Computed values

When ZnGeN2 (Pna21) is measured, the band gap is 3.4 eV (direct). Calculations on rhombohedral ZnGeN₂ (space group #166) with WC yield a calculated smallest direct gap of 1.016 eV.
Calculations on cubic Li₂O (space group #224) with DFT (PBE) yield a calculated smallest direct gap of 3.241 eV.
Experiment gives NaRhO2 (R-3m) a band gap of 1.8 eV (298 K, UV-vis diffuse reflectance). Calculations on O3-NaRhO₂ with HSE06@PBE yield a calculated smallest direct gap of 3.219 eV.
Calculations on trigonal ordered MgS₀.₅Se₀.₅ (space group #156) (uniaxial ε_[0001] = +2%, ε⊥ = 0) with DFT (PBE) yield a calculated smallest direct gap of 2.738 eV.
Measurements on unstrained SrTiO3 (cubic perovskite, Pm-3m) find a smallest direct gap of 3.77 eV (single crystal, 300 K, spectroscopic ellipsometry). Calculations on cubic SrTiO₃ (space group #221) (uniaxial strain ∥ [111]: -1.5%) with WC yield a calculated smallest direct gap of 2.030 eV.
In the lab, NaCl (Fm-3m) shows a band gap of 9.0 eV. Calculations on halite (NaCl) with GW (G0W0 from PBE) yield a calculated smallest direct gap of 8.117 eV.
Calculations on trigonal BeCl₂ (space group #152) with B3LYP yield a calculated smallest direct gap of 8.509 eV.
Calculations on tetragonal NaGaTe₂ (space group #122) with PBEsol+D3(BJ) yield a calculated smallest direct gap of 1.494 eV.
Calculations on tetragonal CdPbSe₂ (space group #115) with PBE0@PBE yield a calculated smallest direct gap of 2.326 eV.
In the lab, RbCl (Fm-3m) shows a band gap of 8.2 eV (NaCl type). With DFT (PBE), we obtain for B1 RbCl a calculated smallest direct gap of 4.827 eV.
With PBE0@PBE, we obtain for antifluorite Na₂Se (space group #225) a calculated smallest direct gap of 3.621 eV.
In the lab, unstrained SrTe (Fm-3m) shows a smallest direct gap of 3.6 eV (optical spectroscopy). With GW (G0W0 from PBE), we obtain for rocksalt SrTe (space group #225) (uniaxial strain ∥ [001]: -1%) a calculated smallest direct gap of 3.467 eV.
With HSE06@PBE, we obtain for monoclinic SnPtSSe₃ (space group #12) a calculated smallest direct gap of 1.309 eV.
Calculations on trigonal GaBNP (space group #156) (+1.2% (0001) biaxial strain) with HSE06@PBE yield a calculated smallest direct gap of 1.291 eV.
Experiment gives MgO (rocksalt, Fm-3m) at ambient pressure a band gap of 7.77 eV (300 K). With GW (G0W0 from PBE), we obtain for B1 MgO (under 1.5 GPa) a calculated smallest direct gap of 7.274 eV.
Calculations on AlBAs2 (space group R3m) with HSE06@PBE yield a calculated smallest direct gap of 1.307 eV.